Simulation summary

trigonal HfLaSbO6 in P312, biaxially strained by -0.5% in the (11-20) plane by DFT-PBEsol → mean atomic volume 14 Å³ per atom
orthorhombic Sc2YCaSi2S2 in Pmmn by DFT-r2SCAN → magnetic moment per atom 0.0 μB/atom
tetragonal Bi2Eu2Ba2O in I4/mmm by r2SCAN+rVV10 → Eu–O nearest-neighbor distance 2.52 Å, Ba–O nearest-neighbor distance 2.99 Å, Eu–Bi nearest-neighbor distance 3.44 Å
Cs3Nb2AsSe11 in Cc, on the r2SCAN+rVV10 structure by HSE06 with spin-orbit coupling → calculated minimum vertical gap between the valence and conduction bands 2.03 eV
K2ZnSb(SH)S3 in P-1 by DFT-r2SCAN → conduction-band density-of-states effective mass 1.1 m₀, effective density of states in the conduction band at 300 K 3.1e+19 per cm³, spacing of the two lowest CBs 0.11 eV, effective mass (holes) 2.9 m₀, hole DOS mass m_dh 4.9 m₀, effective density of states in the valence band at 300 K 2.7e+20 per cm³
tetragonal Zn4AuCu15 in P4/mmm by DFT-r2SCAN → calculated E_g^SOC 0.00 eV
triclinic PtCrF6 in P-1, AFM stacking of FM (001) layers by SOGGA (remark: doubtful: the run may have ended in a false, metastable or unconverged electronic or spin state) → magnetic moment per atom 0.0 μB/atom
trigonal K3TlSe2O8 in P-3m1 by r2SCAN shifted to the HSE06 gap → RI at 589 nm (polarization ⊥ c) 1.73, real part of the refractive index for E ∥ c at 589 nm 1.77
orthorhombic Mo3NbTaTi in Cmm2 by DFT-PBEsol → lowest zone-centre optic mode frequency (negative when imaginary) 57.20 cm⁻¹, electron-phonon mass enhancement parameter λ 0.552, electronic MFP λ_e (T = 300 K) 6.448 nm
4H-NbSe2 in P-6m2 by r2SCAN+rVV10 (remark: metallic, and in good metals electrons carry most of the heat) → Pugh's ratio B/G 1.70, longitudinal sound velocity 3.60 km/s, transverse sound velocity 2.07 km/s, average elastic wave velocity v_m 2.30 km/s, Debye temperature 243 K, lower limit of lattice thermal conductivity 0.54 W/mK; vs experiment: NbSe2 (layered hexagonal, P63/mmc): Debye temperature 224 K (single crystal, calorimetric, specific heat)
InSbSe in Cm by DFT-r2SCAN (remark: signs depend on the cell's orientation) → d33 (SHG) 115 pm/V, d31 (SHG) 54.6 pm/V, d11 (SHG) 50.3 pm/V, d13 (SHG) -22.0 pm/V, d32 (SHG) 11.9 pm/V, d12 (SHG) -0.47 pm/V
tetragonal BiPt5Fe in P4/mmm by DFT-r2SCAN → G 52.6 GPa, E 143 GPa, Poisson's ratio 0.36, density ρ 16.9 g cm⁻³, bulk modulus B 172 GPa, universal anisotropy factor A_U 0.66
tetragonal ordered Hg0.125Zn0.875SnAs2 in I-4 by HSEsol → magnetic moment per atom 0.0 μB/atom
trechmannite (AgAsS2), hole transport by HSE06 + spin-orbit coupling → thermoelectric power at 900 K and a carrier density of 1e+18 cm⁻³ 793 μV/K, thermoelectric power at 900 K and a carrier density of 1e+19 cm⁻³ 594 μV/K, thermoelectric power at 900 K and a carrier density of 1e+20 cm⁻³ 396 μV/K, thermoelectric power at 900 K and a carrier density of 1e+21 cm⁻³ 195 μV/K
Mg5Al7O16 in P2/m by DFT-r2SCAN → spontaneous magnetization 0.043 T, Fermi-level spin polarization -99 %
cubic ZrMg6O8 in Fm-3m, Zr_i, optimal growth conditions for forming the defect by r2SCAN with HSE06 band edges (remark: further charges may be stable; The perfect crystal gains by a distortion that a defect or a carrier set off in another calculation, so it is probably unstable at 0 K, and these numbers are for the undistorted form) → energy of formation for net charge +4 with the electron chemical potential at the VBM -15.88 eV